TiCr3Ge2C2 in P3m1
functional: DFT-r2SCAN
distance to the convex hull: 15 meV per atom
cohesive energy: 5.02 eV/atom
density of states at the Fermi energy: 0.50 per eV per atom
γ_bare: 9.44 mJ/(mol K²)
density ρ: 6.30 g/cc

FeRh3Pt12 in P4/mmm
functional: DFT-r2SCAN
distance to the convex hull: 21 meV per atom
cohesive energy: 5.66 eV/atom
density of states at the Fermi energy: 1.17 per eV per atom
γ_bare: 44.3 mJ/(mol K²)
density ρ: 18.87 g/cc
E_coh (SOC): 5.22 eV/atom

delta1-LiZnPO4
functional: DFT-r2SCAN
vib. entropy (50 K): 7.7 J/(mol K)
vib. entropy (100 K): 28.7 J/(mol K)
vib. entropy (200 K): 74.9 J/(mol K)
vib. entropy (298 K): 115.5 J/(mol K)
vib. entropy (600 K): 210.7 J/(mol K)
vib. entropy (1000 K): 291.9 J/(mol K)

ScCoBi in F-43m
functional: DFT-r2SCAN
distance to the convex hull: 230 meV per atom
cohesive energy: 4.02 eV/atom
density of states at the Fermi energy: 0.86 per eV per atom
γ_bare: 6.06 mJ/(mol K²)
density ρ: 8.52 g/cc
ΔE_f with SOC: -0.295 eV/atom

ST12 Ge
functional: PET-OMAD-S (machine-learned potential)
softest optical mode frequency at q = 0 (negative if unstable): 29.91 cm^-1
directionally averaged linear coefficient of thermal expansion (CTE) at room temperature: 11.87 ×10⁻⁶ K⁻¹
mode-averaged Grüneisen parameter at room temperature: 0.977
constant-pressure heat capacity at room temperature: 23.76 J/(mol K)
entropy (298.15 K): 36.23 J/(mol K)
experiment: Ge (Fd-3m): linear thermal expansion coefficient = 5.75 10⁻⁶/K (273 to 373 K), Grüneisen parameter = 0.7 (single crystal, from expansion and compressibility), standard entropy = 31.09 J/(mol K) (298.15 K, evaluated compilation); Ge (diamond cubic, Fd-3m): heat capacity = 22.2 J/(mol K) (293 K)

LaCuSe2 in C2/m
functional: PET-OMAD-S (machine-learned potential)
softest optical mode frequency at q = 0 (negative if unstable): 41.58 cm^-1
directionally averaged linear coefficient of thermal expansion (CTE) at room temperature: 11.72 ×10⁻⁶ K⁻¹
mode-averaged Grüneisen parameter at room temperature: 0.943
constant-pressure heat capacity at room temperature: 97.64 J/(mol K)
entropy (298.15 K): 168.28 J/(mol K)

LuCu2O4 in C2/c
functional: DFT-r2SCAN
C_V at 50 K: 18.9 J/(mol K)
C_V at 100 K: 53.9 J/(mol K)
C_V at 200 K: 106.4 J/(mol K)
C_V at 298 K: 135.1 J/(mol K)
C_V at 600 K: 162.4 J/(mol K)
C_V at 1000 K: 170.1 J/(mol K)

BaYAuSi3 in Fmmm
functional: DFT-r2SCAN
distance to the convex hull: 101 meV per atom
cohesive energy: 4.58 eV/atom
density of states at the Fermi energy: 0.41 per eV per atom
γ_bare: 5.76 mJ/(mol K²)
density ρ: 6.11 g/cc
ΔE_f with SOC: -0.666 eV/atom

K4PdAs2 in R-3m
functional: PBEsol+DMFT
Sommerfeld parameter γ: 10.759 mJ/(mol K²)

ThIrGa in P-62m
functional: DFT-r2SCAN
vib. entropy (50 K): 19.2 J/(mol K)
vib. entropy (100 K): 53.1 J/(mol K)
vib. entropy (200 K): 98.7 J/(mol K)
vib. entropy (298 K): 127.5 J/(mol K)
vib. entropy (600 K): 179.1 J/(mol K)
vib. entropy (1000 K): 217.2 J/(mol K)

Zr6CoAs2 in P-62m
functional: DFT-r2SCAN
vib. entropy (50 K): 21.6 J/(mol K)
vib. entropy (100 K): 91.8 J/(mol K)
vib. entropy (200 K): 214.2 J/(mol K)
vib. entropy (298 K): 297.0 J/(mol K)
vib. entropy (600 K): 449.1 J/(mol K)
vib. entropy (1000 K): 563.4 J/(mol K)

TbScSe2 in R-3m
functional: r²SCAN, harmonic, at constant volume
harmonic heat capacity C_V at 298 K (r2SCAN): 95.6 J/(mol K)

Mg7Zn2Ga2 in C2/m
functional: DFT-r2SCAN
distance to the convex hull: 67 meV per atom
cohesive energy: 1.94 eV/atom
density of states at the Fermi energy: 0.34 per eV per atom
γ_bare: 8.8 mJ/(mol K²)
density ρ: 3.41 g/cc

YNiSi3 in Cmmm
functional: r²SCAN, quasi-harmonic to first order, at constant pressure, with the electrons' part, if any
C_P (r²SCAN, T = 300 K): 111.5 J/(mol K)

Mg3IrO6 in R-3
functional: r²SCAN, quasi-harmonic to first order, at constant pressure, with the electrons' part, if any
C_P (r²SCAN, T = 300 K): 190 J/(mol K)

HfFePdAl in F-43m
functional: DFT-r2SCAN
distance to the convex hull: 101 meV per atom
cohesive energy: 5.19 eV/atom
density of states at the Fermi energy: 0.46 per eV per atom
γ_bare: 4.32 mJ/(mol K²)
density ρ: 10.03 g/cc
ΔE_f with SOC: -0.518 eV/atom

Li4PbO4 in Cmcm
functional: DFT-r2SCAN
C_V at 50 K: 19.8 J/(mol K)
C_V at 100 K: 52.2 J/(mol K)
C_V at 200 K: 124.2 J/(mol K)
C_V at 298 K: 166.5 J/(mol K)
C_V at 600 K: 207.0 J/(mol K)
C_V at 1000 K: 217.8 J/(mol K)

La2CoCu3Ge4 in P-4m2
functional: DFT-r2SCAN
distance to the convex hull: 42 meV per atom
cohesive energy: 4.52 eV/atom
density of states at the Fermi energy: 0.39 per eV per atom
γ_bare: 9.3 mJ/(mol K²)
density ρ: 7.54 g/cc

C4H6CuO6 in P21/c
functional: r²SCAN+rVV10
C_V at 50 K: 37 J/(mol K)
C_V at 100 K: 83 J/(mol K)
C_V at 200 K: 141 J/(mol K)
C_V at 298 K: 184 J/(mol K)
C_V at 600 K: 280 J/(mol K)
C_V at 1000 K: 343 J/(mol K)

Zr2IrNiGe4 in Pm
functional: PBEsol+DMFT
Sommerfeld parameter γ: 6.176 mJ/(mol K²)

YPd5Sb in P4/mmm
functional: DFT-r2SCAN
distance to the convex hull: 6 meV per atom
cohesive energy: 4.59 eV/atom
density of states at the Fermi energy: 0.23 per eV per atom
γ_bare: 3.85 mJ/(mol K²)
density ρ: 9.76 g/cc
ΔE_f with SOC: -0.703 eV/atom

Hf4C2AsTe in P-6m2
functional: DFT-r2SCAN
distance to the convex hull: 48 meV per atom
cohesive energy: 6.75 eV/atom
density of states at the Fermi energy: 0.29 per eV per atom
γ_bare: 5.52 mJ/(mol K²)
density ρ: 11.72 g/cc
ΔE_f with SOC: -1.017 eV/atom

Pt5CuAg2 in I4/mmm
functional: DFT-r2SCAN
distance to the convex hull: 53 meV per atom
cohesive energy: 4.81 eV/atom
density of states at the Fermi energy: 0.79 per eV per atom
γ_bare: 14.88 mJ/(mol K²)
density ρ: 17.02 g/cc
ΔE_f with SOC: -0.042 eV/atom

PbSb2Po4 in R-3m
functional: r²SCAN+rVV10
cohesive energy: 2.76 eV/atom
density of states at the Fermi energy: 0.003 per eV per atom
γ_bare: 0.042 mJ/(mol K²)
density ρ: 8.74 g/cc